Within r2SCAN+rVV10, CrSbS₃ (Pnma, No. 62) is found to have a phonon entropy at 50 K of 14.0 J/(mol K), a phonon entropy at 100 K of 42.5 J/(mol K), a phonon entropy at 200 K of 99.0 J/(mol K), a phonon entropy at 298 K of 141.5 J/(mol K), a phonon entropy at 600 K of 223.5 J/(mol K) and a phonon entropy at 1000 K of 286.0 J/(mol K).
Ba4In2Te2Se5 (P4/mbm) was studied in r2SCAN+rVV10, where its phonon entropy at 50 K equals 110 J/(mol K), its phonon entropy at 100 K equals 265 J/(mol K), its phonon entropy at 200 K equals 465 J/(mol K), its phonon entropy at 298 K equals 589 J/(mol K), its phonon entropy at 600 K equals 812 J/(mol K) and its phonon entropy at 1000 K equals 978 J/(mol K).
Within r²SCAN, ZnMoO₄ (P1̄, No. 2) is found to have a phonon entropy at 50 K of 12.6 J/(mol K), a phonon entropy at 100 K of 40.2 J/(mol K), a phonon entropy at 200 K of 93.0 J/(mol K), a phonon entropy at 298 K of 134.4 J/(mol K), a phonon entropy at 600 K of 222.6 J/(mol K) and a phonon entropy at 1000 K of 294.6 J/(mol K). In the lab, it shows a standard entropy of 133.72 J/(mol K).
Nb₂CAs MAX phase (P6₃/mmc, No. 194) was studied in r²SCAN, where its phonon entropy at 50 K equals 3.6 J/(mol K), its phonon entropy at 100 K equals 22.0 J/(mol K), its phonon entropy at 200 K equals 61.2 J/(mol K), its phonon entropy at 298 K equals 92.4 J/(mol K), its phonon entropy at 600 K equals 155.2 J/(mol K) and its phonon entropy at 1000 K equals 204.8 J/(mol K).
BiFeSbO6 (P-3) was studied in r2SCAN+U, where its phonon entropy at 50 K equals 12.6 J/(mol K), its phonon entropy at 100 K equals 44.1 J/(mol K), its phonon entropy at 200 K equals 115.2 J/(mol K), its phonon entropy at 298 K equals 177.3 J/(mol K), its phonon entropy at 600 K equals 313.2 J/(mol K) and its phonon entropy at 1000 K equals 422.1 J/(mol K).
BaLa4Cu4FeO13 (P4/m) was studied in r2SCAN+U, where its phonon entropy at 50 K equals 44 J/(mol K), its phonon entropy at 100 K equals 156 J/(mol K), its phonon entropy at 200 K equals 382 J/(mol K), its phonon entropy at 298 K equals 561 J/(mol K), its phonon entropy at 600 K equals 927 J/(mol K) and its phonon entropy at 1000 K equals 1210 J/(mol K).
Within r2SCAN+U, MgNiO₃ (R3̄, No. 148) is found to have a phonon entropy at 50 K of 1.5 J/(mol K), a phonon entropy at 100 K of 8.5 J/(mol K), a phonon entropy at 200 K of 35.5 J/(mol K), a phonon entropy at 298 K of 65.0 J/(mol K), a phonon entropy at 600 K of 136.0 J/(mol K) and a phonon entropy at 1000 K of 195.5 J/(mol K).
NaLi₃Si₆ (Pnma, No. 62) was studied in r²SCAN, where its phonon entropy at 50 K equals 11 J/(mol K), its phonon entropy at 100 K equals 51 J/(mol K), its phonon entropy at 200 K equals 147 J/(mol K), its phonon entropy at 298 K equals 226 J/(mol K), its phonon entropy at 600 K equals 386 J/(mol K) and its phonon entropy at 1000 K equals 510 J/(mol K).
Within r²SCAN, HfZrO₄ (I4₁md, No. 109) is found to have a phonon entropy at 50 K of 7.2 J/(mol K), a phonon entropy at 100 K of 28.8 J/(mol K), a phonon entropy at 200 K of 76.2 J/(mol K), a phonon entropy at 298 K of 118.2 J/(mol K), a phonon entropy at 600 K of 208.2 J/(mol K) and a phonon entropy at 1000 K of 281.4 J/(mol K).
Ag2S (P21212) was studied in r2SCAN+rVV10, where its phonon entropy at 50 K equals 26.4 J/(mol K), its phonon entropy at 100 K equals 57.3 J/(mol K), its phonon entropy at 200 K equals 100.2 J/(mol K), its phonon entropy at 298 K equals 127.8 J/(mol K), its phonon entropy at 600 K equals 178.8 J/(mol K) and its phonon entropy at 1000 K equals 216.9 J/(mol K). Experiment gives Ag2S (P21/c) a standard entropy of 140 J/(mol K) (298.15 K, evaluated compilation).
InF₄ (C2/m, No. 12) was studied in r2SCAN+rVV10, where its phonon entropy at 50 K equals 23.0 J/(mol K), its phonon entropy at 100 K equals 54.0 J/(mol K), its phonon entropy at 200 K equals 105.5 J/(mol K), its phonon entropy at 298 K equals 144.5 J/(mol K), its phonon entropy at 600 K equals 223.5 J/(mol K) and its phonon entropy at 1000 K equals 285.5 J/(mol K).
Rb₂Se₃ (Cmc2₁, No. 36) was studied in r2SCAN+rVV10, where its phonon entropy at 50 K equals 50.5 J/(mol K), its phonon entropy at 100 K equals 112.0 J/(mol K), its phonon entropy at 200 K equals 189.0 J/(mol K), its phonon entropy at 298 K equals 237.0 J/(mol K), its phonon entropy at 600 K equals 323.0 J/(mol K) and its phonon entropy at 1000 K equals 386.5 J/(mol K).
Ta3Al2C (P4132) was studied in r²SCAN, where its phonon entropy at 50 K equals 9.6 J/(mol K), its phonon entropy at 100 K equals 41.4 J/(mol K), its phonon entropy at 200 K equals 103.2 J/(mol K), its phonon entropy at 298 K equals 150.0 J/(mol K), its phonon entropy at 600 K equals 244.8 J/(mol K) and its phonon entropy at 1000 K equals 318.6 J/(mol K).
Cs₃AuSi₄ (Pmmn, No. 59) was studied in r²SCAN, where its phonon entropy at 50 K equals 83.2 J/(mol K), its phonon entropy at 100 K equals 164.8 J/(mol K), its phonon entropy at 200 K equals 272.8 J/(mol K), its phonon entropy at 298 K equals 344.8 J/(mol K), its phonon entropy at 600 K equals 478.4 J/(mol K) and its phonon entropy at 1000 K equals 579.2 J/(mol K).
Within r²SCAN, Ba₂Ag₂TeSeF₂ (P4mm, No. 99) is found to have a phonon entropy at 50 K of 65.6 J/(mol K), a phonon entropy at 100 K of 152.0 J/(mol K), a phonon entropy at 200 K of 270.4 J/(mol K), a phonon entropy at 298 K of 346.4 J/(mol K), a phonon entropy at 600 K of 483.2 J/(mol K) and a phonon entropy at 1000 K of 584.8 J/(mol K).
Within r2SCAN+rVV10, Sr₅Br₈Cl₂ (P4/n, No. 85) is found to have a phonon entropy at 50 K of 108 J/(mol K), a phonon entropy at 100 K of 282 J/(mol K), a phonon entropy at 200 K of 512 J/(mol K), a phonon entropy at 298 K of 656 J/(mol K), a phonon entropy at 600 K of 914 J/(mol K) and a phonon entropy at 1000 K of 1104 J/(mol K).
Within r²SCAN, Ni₃Sn₄ (C2/m, No. 12) is found to have a phonon entropy at 50 K of 26.6 J/(mol K), a phonon entropy at 100 K of 91.0 J/(mol K), a phonon entropy at 200 K of 190.4 J/(mol K), a phonon entropy at 298 K of 255.5 J/(mol K), a phonon entropy at 600 K of 375.2 J/(mol K) and a phonon entropy at 1000 K of 463.4 J/(mol K). In experiments on it, the standard entropy is 257.9 J/(mol K) (δ, 298 K).
Within r²SCAN, Y6PtO12 (R-3) is found to have a phonon entropy at 50 K of 21 J/(mol K), a phonon entropy at 100 K of 91 J/(mol K), a phonon entropy at 200 K of 251 J/(mol K), a phonon entropy at 298 K of 390 J/(mol K), a phonon entropy at 600 K of 682 J/(mol K) and a phonon entropy at 1000 K of 916 J/(mol K).
Sm₂ReO₅ (P4/n, No. 85) was studied in r²SCAN, where its phonon entropy at 50 K equals 13.6 J/(mol K), its phonon entropy at 100 K equals 48.0 J/(mol K), its phonon entropy at 200 K equals 118.4 J/(mol K), its phonon entropy at 298 K equals 176.0 J/(mol K), its phonon entropy at 600 K equals 298.4 J/(mol K) and its phonon entropy at 1000 K equals 396.0 J/(mol K).
Within r2SCAN+rVV10, Ag₂CdP₂S₆ (C2/c, No. 15) is found to have a phonon entropy at 50 K of 58 J/(mol K), a phonon entropy at 100 K of 134 J/(mol K), a phonon entropy at 200 K of 258 J/(mol K), a phonon entropy at 298 K of 349 J/(mol K), a phonon entropy at 600 K of 526 J/(mol K) and a phonon entropy at 1000 K of 662 J/(mol K).
Within r²SCAN, Li₂SnF₆ (P4₂/mnm, No. 136) is found to have a phonon entropy at 50 K of 12.6 J/(mol K), a phonon entropy at 100 K of 49.5 J/(mol K), a phonon entropy at 200 K of 130.5 J/(mol K), a phonon entropy at 298 K of 198.0 J/(mol K), a phonon entropy at 600 K of 338.4 J/(mol K) and a phonon entropy at 1000 K of 449.1 J/(mol K).
Within r2SCAN+rVV10, Sr₃Te₂S (I4/mmm, No. 139) is found to have a phonon entropy at 50 K of 39.6 J/(mol K), a phonon entropy at 100 K of 106.8 J/(mol K), a phonon entropy at 200 K of 198.0 J/(mol K), a phonon entropy at 298 K of 255.0 J/(mol K), a phonon entropy at 600 K of 358.2 J/(mol K) and a phonon entropy at 1000 K of 434.4 J/(mol K).
double perovskite Ba₂YOsO₆ was studied in r²SCAN, where its phonon entropy at 50 K equals 23 J/(mol K), its phonon entropy at 100 K equals 76 J/(mol K), its phonon entropy at 200 K equals 174 J/(mol K), its phonon entropy at 298 K equals 249 J/(mol K), its phonon entropy at 600 K equals 405 J/(mol K) and its phonon entropy at 1000 K equals 528 J/(mol K).
Within r²SCAN, luberoite (Pt₅Se₄) is found to have a phonon entropy at 50 K of 33.3 J/(mol K), a phonon entropy at 100 K of 107.1 J/(mol K), a phonon entropy at 200 K of 229.5 J/(mol K), a phonon entropy at 298 K of 311.4 J/(mol K), a phonon entropy at 600 K of 464.4 J/(mol K) and a phonon entropy at 1000 K of 577.8 J/(mol K). Experiment gives it a standard entropy of 78.2 cal/(mol K) (298 K).